DFT results

[r2SCAN+rVV10 with HSE06 band edges] NiAl (110) (Pm-3m)/IrAs3 (110) (Im-3) stack (remark: this method failed a lab check: a barrier's change between two metals on one substrate): Schottky barrier to the conduction band = 1.04 eV, Schottky barrier to the valence band = -0.31 eV
[r²SCAN] ordered Sn0.5Ge0.5O2 (Cmmm): ΔEf = -1.8 eV per atom
[PBEsol+DMFT at 600 K with a fixed double counting, paramagnetic] Pt6TaV (P4/mmm), double counting: fixed, bands: pbesol, kelvin: 600: band gap of the paramagnetic state from DMFT = 0.0 eV, DFT+DMFT mass enhancement factor = 1.40, DMFT-calculated electronic heat capacity coefficient per f.u. = 18.2 mJ/(mol K²), largest long-lived local moment along one axis in paramagnetic DMFT = 0.81 μ_B, largest DMFT instantaneous local moment m_inst along the spin quantisation axis = 2.03 μ_B
[r2SCAN+rVV10] PdRbS3U (Cmcm): hole effective mass along a = 1.1 m₀, mh* along c = 3.2 m₀, b-axis hole effective mass = 12 m₀
[r²SCAN] AuIn (Cmcm): EFG tensor eigenvalue Vzz for In = 3.31 ×10²¹ V/m², In-site field-gradient asymmetry parameter = 0.32, magnitude of CQ(In) = 61.8 MHz, position of the highest-frequency peak in the indium NQR spectrum = 10.2 MHz
[HSE06] P2Zr (P6/mmm): mean atomic volume = 16 Å³/atom [experiment: P2Zr (Pnma): volume = 16.69 Å³/atom (diffraction)]
[r2SCAN+U] Ba2Cu3ErO6 (P4/mmm): first-neighbor distance r(Cu–O) = 1.81 Å, first-neighbor distance r(Er–O) = 2.38 Å, first-neighbor distance r(Ba–O) = 2.76 Å
[r2SCAN+U] AgCaCl6Cu2 (P-1): ΔE_hull = 29 meV atom⁻¹, crystal density = 3.39 g/cm3
[r²SCAN] Ta6Mo5Au (Immm): unscreened free-electron (Drude) plasma energy = 3.74 eV, minimum principal-axis bare plasma energy ħω_p,min = 3.51 eV, energy of the lowest-lying plasmon = 15.71 eV, −Re(ε)/Im(ε) at a wavelength of 633 nm = 0.02, opaque-surface solar absorptance α_sol = 37 %, luminous transmittance of a 10 nm thick film = 15 %
[r2SCAN+U] F3ORbV (Pbam): fluorine 2p occupation number per atom = 5.7, band center ε_2p − E_VBM of occupied F states = -4.47 eV
[r2SCAN+rVV10 with HSE06 band edges] AgInSe3Zn (Cm), Sn replacing In (Sn_In), at the defect's most favorable μ limit: defect formation enthalpy with the Fermi energy at midgap = 0.47 eV
[r²SCAN] amorphous In0.66Ga0.22Si0.12Ox (remark: a learned potential made the glass): static k value = 14.846
[r²SCAN] IrNiRu4 (Amm2): compression modulus = 325 GPa
[r²SCAN] WMoPt2 (Pmm2): 11 component of the elastic stiffness tensor in Voigt notation = 575 GPa, 12 component of the elastic stiffness tensor in Voigt notation = 163 GPa, 13 component of the elastic stiffness tensor in Voigt notation = 188 GPa, 22 component of the elastic stiffness tensor in Voigt notation = 610 GPa, 23 component of the elastic stiffness tensor in Voigt notation = 191 GPa, 33 component of the elastic stiffness tensor in Voigt notation = 519 GPa
[r2SCAN+rVV10] YPSe3 (P21/c): crystal density = 4.79 g/cm3, E_hull (compound itself excluded from the hull) = 42 meV atom⁻¹, atomization energy per atom = 4.31 eV per atom
[r2SCAN+rVV10] amorphous HfTiTaOx (Hf:Ti:Ta = 83:9:8) (remark: a learned potential made the glass): electronic contribution to the dielectric constant = 4.50, ε_static = 20.1
[r2SCAN+rVV10] CuLaS2SeSr (Cmcm): hole effective mass along a = 0.80 m₀, mh* along c = 2.0 m₀, b-axis hole effective mass = 5.5 m₀
[r²SCAN] Ba5TbTe3 (P-1) (remark: 4f moments left out): site magnetic moment (max.) = 0.23 μ_B, saturation magnetic polarisation Js = 0.01 T, abs((N_↑ − N_↓)/(N_↑ + N_↓)) at EF = 15 %
[HSE06+D3] BSe (P-3m1): ΔEf = -0.2 eV per atom
[r²SCAN] Mn2P2S7 (C2), at 600 K: median mean free path Λ of thermal energy carriers = 19 nm, median group velocity of heat-carrying phonons = 2.3 km/s, κ-weighted median phonon relaxation time = 7.7 ps
[r2SCAN+U] O6Ta2Ti (C2/m): electron density-of-states effective mass = 3.4 m₀, effective density of states for electrons at T = 300 K = 1.6e+20 cm^-3, E(next same-spin CB) − E(lowest CB) = 0.01 eV, hole effective mass mp* = 1.1 m₀, hole DOS mass mdh = 2.5 m₀, effective valence band density of states (300 K) = 9.6e+19 cm^-3
[N12] PbZnTe2 (R3m), sheet, 3 layers (remark: doubtful): surface EA = 4.1 eV
[r2SCAN+rVV10] C6H2N2S2 (P-1): shear modulus of elasticity = 7.0 GPa, tensile modulus = 18.0 GPa, ν = 0.30, crystal density = 1.72 g/cm3, K = 13.6 GPa, A^U = 3.9
[r²SCAN] MoNi3Pt (P-1): electronic density of states N(EF) with SO coupling = 1.07 per eV per atom
[r²SCAN] Mg3Nb6O11 (P-3m1), T = 300 K: median mean free path Λ of thermal energy carriers = 110 nm, median group velocity of heat-carrying phonons = 4.0 km/s, κ-weighted median phonon relaxation time = 25 ps
[r²SCAN] AgSe3Sn2 (Immm), +1% equibiaxial strain in (001): DOS within ~0.2 eV of EF = 0.344 states/eV per atom, strain-induced change in total energy = 1.401 meV atom⁻¹, direction-averaged in-plane stress σip (positive for tension) = 0.934 GPa
[r2SCAN + spin-orbit coupling] GaSnO(BO3) (Pnma), electrons: Seebeck coefficient α for a doping density of 1e+18/cm³ at 300 K = -677 μV K⁻¹, Seebeck coefficient α for a doping density of 1e+19/cm³ at 300 K = -479 μV K⁻¹, Seebeck coefficient α for a doping density of 1e+20/cm³ at 300 K = -281 μV K⁻¹, Seebeck coefficient α for a doping density of 1e+21/cm³ at 300 K = -91 μV K⁻¹
[r2SCAN + spin-orbit coupling] Ge2W (Pnma) (remark: The undoped crystal's own electrons and holes change the coefficient by 10 μV/K or more up to 10²¹ per cm³ at 300 K, up to 10²¹ at 600 K and up to 10²¹ at 900 K, and the second set's often at heavier doping and lower temperature too. Those values hang on the overlap, and on giving electrons and holes the same relaxation time. HSE06 gives these bands no gap): S_undoped(600 K) = 9 μV K⁻¹
[r²SCAN] Ba2HoSbO6 (Fm-3m): electronic dielectric constant = 3.97, ε0 − ε∞ = 17.1, refr. index = 1.99, double refraction = 0.000, sub-gap reflectivity R = 0.110, optical polarizability = 17.7 Å³ per formula unit
[r2SCAN+rVV10] C24H28N4O14 (P1): mean atomic volume = 9 Å³/atom
[r2SCAN+rVV10] amorphous silicon calcium oxynitride (Si0.56Ca0.44O0.932N0.419) (remark: a learned potential made the glass): mass per unit volume = 2.928 g/cm3, tensile modulus = 104.193 GPa, average number of nearest neighbors per cation = 4.973, average bond length = 2.087 Å, ΔE_form = -2.577 eV per atom
[r2SCAN shifted to the HSE06 gap] F7In2Tl (Cmmm): long-wavelength limit of the optical refractive index n∞ = 1.62, electronic dielectric constant = 2.62, n(589 nm) = 1.64, optical anisotropy Δn in the long-wavelength limit = 0.009, double refraction for 589 nm light = 0.012, V-number = 43